Calculated properties

| Formula | Space group | Case | Functional | Remark | Result | experiment |
|---|---|---|---|---|---|---|
| orthorhombic Y$_3$AlGe$_2$ | Pnma | - | r²SCAN | - | average volume per atom 23.6 A^3/atom | - |
| hexagonal Sc$_3$Ni$_2$Al$_4$ | P$\bar{6}$ | - | r²SCAN | metallic, and in good metals electrons carry most of the heat | bulk-to-shear modulus ratio 1.76; P-wave velocity V$_P$ 6.81 km/s; v$_t$ 3.87 km/s; v$_m$ 4.30 km/s; Debye temperature θ$_D$ 502 K; lower limit of lattice thermal conductivity 1.2 W/(m·K) | - |
| AgAsO3 | C2/c | - | r²SCAN | - | conduction-band effective mass 0.39 mₑ | - |
| tetragonal Nb$_3$Ga$_2$ | P4/mbm | - | r²SCAN | - | exothermicity of the H$_2$ uptake reaction 0.25 eV per molecule; first-step H$_2$ uptake by mass 0.96 % | - |
| tetragonal ordered Mg$_{0.2}$Hg$_{0.8}$Te | I$\bar{4}$m2 | (1 0 1) slab | r²SCAN+rVV10 | - | surface energy per unit area 0.34 J/m2 | - |
| Ga2AsSb | P-4m2 | - | WC | - | calculated band-gap energy 0.00 eV | GaAs0.5Sb0.5 (alloy, F-43m): band gap 0.81 eV |
| rhombohedral GaSCl | R3m | - | rev-vdW-DF2 | - | average volume per atom 23.4 A^3/atom | - |
| orthorhombic cadmium aluminum sulfide (CdAl$_2$S$_4$) | Imma | - | r²SCAN | - | average volume per atom 24.1 A^3/atom | CdAl2S4 (I-4): volume 22.82 Å³/atom (diffraction) |